{"formula": "CuGeBi2", "sg": "I-42d", "xc": "MACE-MPA-0 (machine-learned potential)", "formation energy from the elements [eV per atom]": 0.24}
{"formula": "ZnIn2Se3S", "sg": "P1", "xc": "r²SCAN with spin–orbit coupling", "Seebeck coefficient along the most conductive principal axis at 900 K without doping [uV/K]": -502, "undoped Seebeck coefficient along the second-best conducting direction at 900 K [uV/K]": -552, "Seebeck coeff. (intrinsic, 3rd most conductive direction, 900 K) [uV/K]": -656}
{"formula": "Cr2As", "sg": "Fm-3m", "experiment": "Cr2As (P4/nmm): ordered moment = 1.34 μB (for Cr, neutron diffraction)", "xc": "LDA", "remark": "not the ground state", "N(E) within ~0.4 eV of EF [states/eV per atom]": 1.397, "near-EF spin polarization [%]": 45.45, "largest on-site spin moment [μ_B]": 1.777}
{"formula": "SnGe2Si", "sg": "I-42d", "xc": "r²SCAN+rVV10", "mass per unit volume [g/cm3]": 4.96, "ΔE vs. competing phases [meV/atom]": 35, "cohesive energy (E_coh) [eV per atom]": 4.06}
{"formula": "BaY2Ag3", "sg": "P4/mmm", "xc": "r²SCAN", "N_5d(EF) of Ba in states/(eV·Ba atom)": 0.86, "N_4d(EF) of Y in states/(eV·Y atom)": 0.99, "N_4d(EF) of Ag in states/(eV·Ag atom)": 0.054}
{"formula": "SrLa2Au", "sg": "P4mm", "xc": "r²SCAN", "plasma frequency [eV]": 2.96, "rms band velocity at the Fermi level [×10⁵ m/s]": 3.79, "ρ0 × λ [×10⁻¹⁶ Ω m²]": 22.8, "ωp,min [eV]": 2.33, "plasma frequency along the direction where it is highest [eV]": 3.24, "figure of merit ρλ along the optimal transport axis [×10⁻¹⁶ Ω m²]": 19.6}
{"formula": "CsMn4As3", "sg": "P4/mmm", "xc": "r²SCAN", "E(VB) − E(VB−1) in the spin channel of the valence-band maximum [eV]": 0.00}
{"formula": "amorphous C51H29Si15O5 at 2.197 g/cm³", "xc": "r²SCAN+rVV10", "remark": "a learned potential made the glass", "Cahill minimum lattice thermal conductivity at 300 K [W m⁻¹ K⁻¹]": 1.7, "κ_min (Cahill-Pohl, high-T limit) [W m⁻¹ K⁻¹]": 2.6, "longitudinal sound velocity vl [km/s]": 9.16, "shear wave speed [km/s]": 5.19}
{"formula": "lanthanum tantalate (LaTaO4)", "sg": "I41/a", "case": "(001)-plane biaxial strain: +3.6%, cell clamped out of plane", "xc": "r²SCANh+SOC", "calculated energy band gap [eV]": 6.02}
{"formula": "BiS2", "sg": "C2/m", "xc": "r²SCAN with spin–orbit coupling", "remark": "The undoped crystal's own electrons and holes change the coefficient by 10 μV/K or more up to 10¹⁸ per cm³ at 900 K, and the second set's often at heavier doping and lower temperature too. Those values hang on the gap, and on giving electrons and holes the same relaxation time. r2SCAN usually makes a gap too narrow. HSE06 gives these bands a gap of 1.23 eV", "undoped electrical conductivity over relaxation time along the best-conducting direction at 600 K [×10¹⁸ per Ω m s]": 0.0016, "undoped electrical conductivity over relaxation time along the best-conducting direction at 900 K [×10¹⁸ per Ω m s]": 0.059, "σ2/τ (undoped, 600 K) [×10¹⁸ per Ω m s]": 0.0010, "σ2/τ (undoped, 900 K) [×10¹⁸ per Ω m s]": 0.043, "smallest eigenvalue of the σ/τ tensor at zero doping and 600 K [×10¹⁸ per Ω m s]": 0.00024, "smallest eigenvalue of the σ/τ tensor at zero doping and 900 K [×10¹⁸ per Ω m s]": 0.010}
{"formula": "GaSb0.3125As0.6875/AlSb0.375As0.625, strained to AlSb0.375As0.625 (110)", "xc": "HSE06 with spin–orbit coupling", "conduction-band edge of the second layer above that of the first layer [eV]": 0.477, "valence-band edge of the first layer above that of the second layer [eV]": 0.444, "calculated band gap Eg of the first layer [eV]": 0.645, "calculated band gap Eg of the second layer [eV]": 1.566}
{"formula": "Sc3InCN", "sg": "P-3m1", "xc": "r²SCAN", "μ0M [T]": 0.030, "spin polarisation P(EF) [%]": -31}
{"formula": "ZrNi4As2", "sg": "P42/mnm", "xc": "r²SCAN", "atomic volume [A^3/atom]": 13.2}
{"formula": "BaCuSn2", "sg": "Cmcm", "xc": "Eliashberg theory (on r²SCAN's linear response, with PBEsol's spin-orbit correction)", "Sommerfeld coefficient γ (r2SCAN, SOC-corrected where applicable) [mJ/(mol K²)]": 5.46, "anisotropic Eliashberg Tc (r2SCAN, with any spin-orbit correction) [K]": 0.4, "r2SCAN electron-phonon coupling constant λ including any spin-orbit correction": 0.45, "r2SCAN superconducting transition temperature from isotropic Eliashberg theory including any spin-orbit correction [K]": 0.4, "London magnetic penetration depth of the defect-free crystal (r2SCAN plus any SOC correction) [nm]": 61, "r2SCAN superconducting coherence length in the clean limit, including any spin-orbit correction [nm]": 1589}
{"formula": "Ca2TiVO6", "sg": "P21/m", "xc": "r²SCAN+U", "mass per unit volume [g/cm3]": 4.16}
{"formula": "Na3NbO8", "sg": "I-42m", "xc": "HSE06", "effective mass of electrons [mₑ]": 2.32}
{"formula": "strontium orthogermanate (Sr2GeO4)", "sg": "Fddd", "case": "N_O", "xc": "r²SCAN with HSE06 band edges", "(0/+1) thermodynamic transition level above the valence band edge [eV]": 1.25, "(0/+1) thermodynamic transition level below the conduction band edge [eV]": 3.98, "(−1/0) thermodynamic transition level above the valence band edge [eV]": 2.92, "(−1/0) thermodynamic transition level below the conduction band edge [eV]": 2.31}
{"formula": "Fe5Co6Zn", "sg": "Immm", "xc": "r²SCAN", "average Bader charge of Fe [e]": 0.27, "average Bader charge of Co [e]": -0.25, "average Bader charge of Zn [e]": 0.13}
{"formula": "Na2TaBiO6", "sg": "R3", "case": "+1.6% biaxial strain in the (10-10) plane", "xc": "r²SCAN", "c-axis length [Å]": 14.04, "mass per unit volume [g/cm3]": 6.984, "average nearest-neighbor distance [Å]": 2.065, "minimum distance from Na to its nearest neighbors [Å]": 2.338, "distance from Na to its farthest first-shell neighbor [Å]": 2.376, "lattice strain perpendicular to the (10-10) planes [%]": -1.075}
{"formula": "antifluorite sodium telluride (110)/cubic lanthanum aluminate (110) heterointerface", "xc": "r²SCAN+rVV10 with HSE06 band edges", "valence-band edge of the film above that of the substrate [eV]": 1.78, "conduction-band edge of the film above that of the substrate [eV]": -0.37}
{"formula": "CaCuP2O7", "sg": "P-1", "xc": "HSE06", "calculated energy band gap [eV]": 4.25}
{"formula": "InGaAlSb3", "sg": "Imm2", "case": "O_Sb, 2b position, fractional coordinates 0, 0.5, 0.59, optimal growth conditions for forming the defect", "xc": "r²SCAN+rVV10 with HSE06 band edges", "remark": "further charges may be stable", "formation energy for EF in the middle of the band gap [eV]": 2.62}
{"formula": "Y2NbVO8", "sg": "I-4m2", "xc": "PET-MAD-S 1.6 (machine-learned potential)", "Tr(κL)/3 at 300 K [W m⁻¹ K⁻¹]": 4.966, "κph(300 K) perpendicular to the c axis [W m⁻¹ K⁻¹]": 4.095, "lattice thermal conductivity in the c direction at 300 K [W m⁻¹ K⁻¹]": 6.709, "average lattice thermal conductivity of the isotopically pure crystal at 300 K [W m⁻¹ K⁻¹]": 4.971}
{"formula": "pharmacolite (CaHAsO4·2H2O)", "xc": "r²SCAN and r²SCAN+rVV10", "remark": "signs depend on the cell's orientation", "ionic contribution to the electro-optic coefficient r33 [pm/V]": -1.04, "ionic contribution to the electro-optic coefficient r13 [pm/V]": 0.52, "ionic contribution to the electro-optic coefficient r51 [pm/V]": 0.45, "ionic contribution to the electro-optic coefficient r42 [pm/V]": -0.41, "ionic contribution to the electro-optic coefficient r62 [pm/V]": -0.44, "ionic contribution to the electro-optic coefficient r31 [pm/V]": 0.33}